According to r2SCAN+rVV10, RbSnSb (R3m) has a shortest Sn–Sb bond length of 2.91 Å and a shortest Rb–Sb bond length of 3.70 Å.
At the r2SCAN+rVV10 level, Sr₂Sc₂Bi₂P (I4/mmm) shows an unscreened plasma frequency of 2.16 eV, a square root of the mean-square Fermi velocity of 2.68 ×10⁵ m/s, a ρ0 × λ of 32.1 ×10⁻¹⁶ Ω m², a lowest free-carrier plasma energy of 0.96 eV, a ħω_p (max) of 2.56 eV and a ρ × λ (best axis) of 23.4 ×10⁻¹⁶ Ω m².
According to HSE06, PbBi₆O₁₂ (P-1) has a calculated bandgap energy of 1.42 eV.
When U3O8 (Amm2) is measured, the band gap is 1.89 eV (film, UV-vis spectroscopy). At the HSE06 level, U3O8 (P-31m) (+5.4% shear strain between [1-100] and [11-20]) (remark: doubtful) shows a calculated bandgap energy of 0.56 eV.
At the r2SCAN+rVV10 level, UOIBr2 (C2/m) shows an energy above hull (E_hull) of 26 meV/atom, an atomization energy per atom of 4.56 eV atom⁻¹, a volumetric mass density of 5.90 g/cc and a formation enthalpy with spin-orbit coupling of -1.931 eV atom⁻¹.
According to PBEsol, C₃₆H₃₀Te₆ (P-1) (remark: doubtful) has an electron effective mass m* of 2.92 mₑ.
According to r2SCAN, the C_P-O_P associate in InP has a pair binding energy (energy released on pairing) for (C_P-O_P)× from C_P′ + O_P• of 0.38 eV.
According to PBEsol, SrPtF₆ (Fm-3m) (remark: doubtful) has a hole effective mass (harmonic mean over directions) of 5.710 mₑ.
At the HSE06 + spin-orbit coupling level, holes in HfZrON₂ (I4mm) shows a Seebeck coefficient (1e+18 cm⁻³ doping, 300 K) of 679 μV K⁻¹, a Seebeck coefficient (1e+19 cm⁻³ doping, 300 K) of 481 μV K⁻¹, a Seebeck coefficient (1e+20 cm⁻³ doping, 300 K) of 282 μV K⁻¹ and a Seebeck coefficient (1e+21 cm⁻³ doping, 300 K) of 93 μV K⁻¹.
At the r2SCAN+rVV10 level, Nd₂MgSe₄ (Fd-3m) (remark: 4f moments left out) shows a net spin moment of 0.00 Bohr magnetons per atom.
At the HSE06 level, K2SnF4 (Fdd2) shows a calculated minimum vertical gap between the valence and conduction bands of 4.89 eV, a calculated Eg (with SOC) of 4.40 eV and a calculated minimum vertical band gap in the presence of SOC of 4.86 eV.
According to r2SCAN, the (10-10) surface of ZrPtAl (P-62m) (Zr-terminated, with Pt beneath) has a work function φ of 3.69 eV.
According to r2SCAN+rVV10, the (001) surface of Tl₄SnS₄ (P2/m) has an E_surf of 0.17 J/m².
At the r2SCAN+rVV10 with HSE06 band edges level, V on In's site in Ba3InSe4Br (I4/mcm) shows a number of unpaired electrons in the +2 charge state of 0.00, a number of unpaired electrons in the +1 charge state of 1, a number of unpaired electrons in the 0 charge state of 2 and a number of unpaired electrons in the -1 charge state of 3.
According to r2SCAN, Ba₂Au₅Ga₄ (Fmmm) has a width of the photon-energy range with hyperbolic dispersion of 0.00 eV and a ⟨ε2^inter⟩ (800–2500 nm) of 37.
At the r2SCAN+rVV10 level, K₃Ag₃As₂ (R-3m) shows a bulk-to-shear modulus ratio of 2.16, a longitudinal wave speed cL of 3.21 km/s, a transverse sound velocity of 1.72 km/s, an average elastic wave velocity vm of 1.92 km/s, a ΘD of 191 K and a lower limit of lattice thermal conductivity of 0.41 W m⁻¹ K⁻¹.